Simulation summary

DFT-LDA run on NaCl-type strontium sulfide (SrS) finished: mean linear expansion coefficient α at room temperature = 12.26 ppm/°C, heat-capacity-weighted average of the mode Grüneisen parameters at room temperature = 1.422, constant-pressure heat capacity (Cp) at room temperature = 47.82 J/(mol K), S_298.15 = 66.24 J/(mol K); vs experiment: linear thermal expansion coefficient = 14 10⁻⁶/K (rock salt, 298 K), heat capacity = 48.7 J/(mol K) (298 K), standard entropy = 68.2 J/(mol K) (298.15 K, evaluated compilation)
GGA-PBEsol run on sodium chloride (NaCl) finished: mean linear expansion coefficient α at room temperature = 37.37 ppm/°C, heat-capacity-weighted average of the mode Grüneisen parameters at room temperature = 1.643, constant-pressure heat capacity (Cp) at room temperature = 50.42 J/(mol K), S_298.15 = 71.50 J/(mol K); vs experiment: linear thermal expansion coefficient = 40 10⁻⁶/K (cubic, single crystal, 298 K), Grüneisen parameter = 1.57 (at the Debye temperature), heat capacity = 49.71 J/(mol K) (298 K), standard entropy = 72.13 J/(mol K) (298.15 K)